Simulation summary

## TaMnAl [Imma]
DFT-r2SCAN results
modulus of the manganese nuclear quadrupole coupling e²Qq/h: 15.7 MHz
highest nuclear quadrupole resonance frequency of manganese: 4.67 MHz
Al-site V_zz: -1.30 ×10²¹ V/m²
Al quadrupolar asymmetry parameter η_Q: 0.73
modulus of the aluminum nuclear quadrupole coupling e²Qq/h: 4.60 MHz
highest nuclear quadrupole resonance frequency of aluminum: 1.27 MHz

## Fm-3m ScSb(100) on Im-3m Nb(100)
r2SCAN+rVV10 results
work of interfacial separation: 2.28 J/m²
shortest interatomic distance across the interface: 2.80 angstrom
work function of ScSb minus that of Nb: 0.643 eV

## Ir2PtAl4 [R-3m]
DFT (LDA) results
remark: doubtful: it includes the strain energy of another functional's geometry
E_f: -0.92 eV/atom

## krypton (Kr) [Fm-3m], at 4 GPa
HSE06+BSE results
binding energy of the first direct exciton: 0.970 eV
optical gap (lowest bright exciton): 8.052 eV
onset of the high-absorption region (α ≥ 10/μm): 7.808 eV
optical reflectance for 589 nm light: 6.541 %
n at 589 nm: 1.687
n at 193 nm: 2.008
experiment: Kr (fcc, Fm-3m) at ambient pressure: exciton binding energy 1.53 eV (Wannier series Rydberg, fitted for n >= 2); Kr (solid, Fm-3m) at ambient pressure: refractive index 1.367 (at 589 nm, 67 K)

## Au3Bi [P6_3/mmc]
DFT-r2SCAN results
width of the hyperbolic region: 0.00 eV
mean ε2 over 800–2500 nm (interband only, no Drude term): 49

## CdZnS2 [Pna2_1], n-type carriers
HSE06 + SOC results
Seebeck coefficient α for a doping density of 1e+18/cm³ at 300 K: -282 μV K⁻¹
Seebeck coefficient α for a doping density of 1e+19/cm³ at 300 K: -112 μV K⁻¹
Seebeck coefficient α for a doping density of 1e+20/cm³ at 300 K: -29 μV K⁻¹

## C6H12O2 [P-1], Cl at the O position, site 2i at 0.37 0.2 0.49
DFT-HSE06 results
(+/0) donor level above the valence band: 2.88 eV
(+/0) donor level below the conduction band: 4.25 eV
(0/-) acceptor level above the valence band: 5.62 eV
(0/-) acceptor level below the conduction band: 1.50 eV

## tetragonal ZrSiS(001) deposited on tetragonal ZnGa2Se4(001)
r2SCAN+rVV10 with HSE06 band edges results
remark: this method failed a lab check: a barrier's change between two metals on one substrate
electron barrier height: 1.68 eV
hole barrier height: 0.74 eV

## Eu3(BO3)2 [C2/c], at 600 K
DFT-r2SCAN results
κ_L along a: 1.5 W/m·K
LTC along the b-axis: 1.5 W/m·K
LTC along the c-axis: 1.4 W/m·K

## Sr3As4 [Fdd2]
G0W0 with spin-orbit coupling results
calculated energy gap: 1.31 eV

## rutile IrO2(100) deposited on rock-salt NaH(100)
r2SCAN+rVV10 with HSE06 band edges results
remark: this method failed a lab check: a barrier's change between two metals on one substrate
electron barrier height: 4.20 eV
hole barrier height: 0.70 eV

## CaPtGa4 [Cmcm]
DFT-r2SCAN results
DOS(E_F) (with SOC): 0.28 per eV per atom

## β-gallium sesquioxide, Ca at the Ga position neighboring C at the O position
DFT-r2SCAN results
(0/2-) transition level above the valence band: 2.75 eV

## MgHgSe2 [Pna2_1]
r2SCAN+rVV10 results
second-order elastic constant C11: 71.4 GPa
second-order elastic constant C12: 44.0 GPa
second-order elastic constant C13: 37.5 GPa
second-order elastic constant C22: 70.0 GPa
second-order elastic constant C23: 37.2 GPa
second-order elastic constant C33: 83.7 GPa

## Pd2SnS3 [P-3m1]
DFT-r2SCAN results
atomic volume: 19.4 Å3/atom

## CsErSnI6 [P312]
r2SCAN+rVV10 results
I-site V_zz: -17.6 ×10²¹ V/m²
I quadrupolar asymmetry parameter η_Q: 0.57
modulus of the iodine nuclear quadrupole coupling e²Qq/h: 293 MHz
highest nuclear quadrupole resonance frequency of iodine: 83.1 MHz

## Ca3WN3 [P6_3/m]
DFT-r2SCAN results
total spin mag. moment incl. SO coupling: 0.99 μB per formula unit

## Hg1212 (Ba2CaCu2HgO6) [P4/mmm], (001) facet, O termination above Ba, from the bulk band edges
DFT-HSE06 results
surface ionization potential: 3.70 eV

## Co2FeGa(331) slab [Fm-3m]
DFT-r2SCAN results
γ_surf: 2.45 J/m²

## HfPd7Ga2 [I4/mmm]
DFT-r2SCAN results
occupation n_4p per Ga atom: 2.1
mean energy of the filled gallium 4p states measured from the Fermi level: -3.61 eV

## CsNp(PO4)2 [P-3], at 300 K
DFT-r2SCAN results
third-order anharmonic force in classically sampled thermal configurations as a percent of the harmonic force: 15

## Tl5At2Br3 [C2/m]
r2SCAN+rVV10 results
DOS-weighted average of E − E_VBM over occupied Br 4p states: -2.23 eV

## MgCo(OH)2Cl2 [P3m1]
r2SCAN+U+rVV10 results
VB effective density of states at 300 K: 1.7e+20 per cm³
separation of the two highest valence bands in the VBM spin channel: 0.00 eV
energy distance to the opposite-spin VBM: 0.27 eV

## CsHgBr3 [Pm-3m]
r2SCAN+rVV10 results
atomic volume: 34.2 Å3/atom
experiment: volume 38.42 Å³/atom (diffraction)

## cesium tetrathioarsenate (Cs3AsS4) [I-43m]
DFT-PBEsol results
atomic volume: 35.1 Å3/atom

## BaCuMgTe3 [Cmcm]
r2SCAN+rVV10 results
DOS(E_F): 0.50 per eV per atom

## MgAg6Zn5 [Immm]
DFT-r2SCAN results
NN Ag–Zn separation: 2.70 angstrom
NN Mg–Ag separation: 2.79 angstrom

## YAgAuZn [F-43m]
DFT-r2SCAN results
interband ε_2 at 0.5 eV: 78
interband ε_2 at 0.75 eV: 54
interband ε_2 at 1 eV: 32
interband ε_2 at 1.25 eV: 20
interband ε_2 at 1.5 eV: 14
interband ε_2 at 2 eV: 6.4

## HfMn2Co2Zn [Imm2], 1 + 1 superlattice
DFT-r2SCAN results
remark: not the ground state; doubtful: it relaxed to a cell whose proportions differ from the given one's by over 8%
atomic volume: 13.8 Å3/atom

## Ba3Pt7In2 [R-3m]
DFT-r2SCAN results
atomic volume: 21.6 Å3/atom

## K2SrHgCl6 [R3]
r2SCAN+rVV10 results
⟨q_Bader⟩(K): 0.87 e
⟨q_Bader⟩(Sr): 1.62 e
⟨q_Bader⟩(Hg): 0.99 e
⟨q_Bader⟩(Cl): -0.73 e

## cubic HfC(100) deposited on α-Mg3Sb2(0001)
r2SCAN+rVV10 with HSE06 band edges results
remark: this method failed a lab check: a barrier's change between two metals on one substrate
electron barrier height: -0.24 eV
hole barrier height: 0.76 eV